Calculations on Ti₈C₃O₃N (space group R3̄m) with r²SCAN yield a volume per atom of 10.5 Å^3/atom.
With r²SCAN, we obtain for La₂In₂Si (space group Cmcm) a volume per atom of 28.3 Å^3/atom.
Calculations on BaC₂ (space group R3̄m) with r²SCAN yield a volume per atom of 19.3 Å^3/atom.
With BLYP, we obtain for α-BaZn2As2 (space group Pnma) a volume per atom of 25.6 Å^3/atom. In the lab, it shows a volume of 23.19 Å³/atom (diffraction).
Calculations on CaRhSi (space group P4/nmm) with SevenNet-0 (machine-learned potential) yield a volume per atom of 20.2 Å^3/atom.
Calculations on V₃Ni₁₀Ga (space group C2/m) with r²SCAN yield a volume per atom of 11.0 Å^3/atom.
Calculations on Al₄NP₃ (space group Amm2) with r²SCAN yield a volume per atom of 17.5 Å^3/atom.
With r²SCAN, we obtain for NiTiF₆ (space group R3̄) a volume per atom of 12.5 Å^3/atom.
Calculations on Dy4UC4 (space group C2/m) with r²SCAN yield a volume per atom of 18.0 Å^3/atom.
Calculations on Sc₂MgCrC (space group P4/mmm) with r²SCAN yield a volume per atom of 17.2 Å^3/atom.
With PET-OMAD-S (machine-learned potential), we obtain for CsRb₃K₂As₂ (space group P3m1) (at p = 3 GPa) a volume per atom of 34.0 Å^3/atom.
With HSE, we obtain for Cr2AlB (space group P63/mmc) (-1.6% uniaxial strain along [11-20]) a volume per atom of 11.0 Å^3/atom.